Computed values

Crystal	Symmetry	System	Method	Theoretical VBM–CBM gap [eV]	measured
Y3CNF2	R3m	-	HSE	1.3	-
anti-Ruddlesden-Popper Sr4Sb2O	I4/mmm, #139	-	G0W0 with spin-orbit coupling	1.9	-
ZrPt3	P63/mmc	-	GGA-PBE	0.0	-
antifluorite potassium selenide	-	at 3 GPa	PBE0@PBE	4.1	-
Ba(OH)2·H2O	Pm	-	HSE	6.1	-
sudburyite (palladium antimonide)	P63/mmc, #194	-	PBE+rVV10L	0.0	band gap = 0 eV (B8_1, a metal, no gap)
K3AgCr2O8	P-3m1, #164	-	PBE+U	2.6	-
TiPN3	Pmc21, #26	start: r²SCAN	GW (G0W0 from r2SCAN)	1.9	-
3R-MoSSe	R3m, #160	at 4 GPa	GW (G0W0 from PBE)	0.8	MoSSe (P3m1): optical gap = 1.68 eV (film, 1 layer, photoluminescence)
tolovkite (IrSbS)	P213, #198	-	HSE	2.2	-
K5Na3Pt4As8	Pmm2, #25	-	HSE	0.8	-
CdZnS2	P-4m2, #115	at 0.5 GPa	HSE06@PBE	2.5	-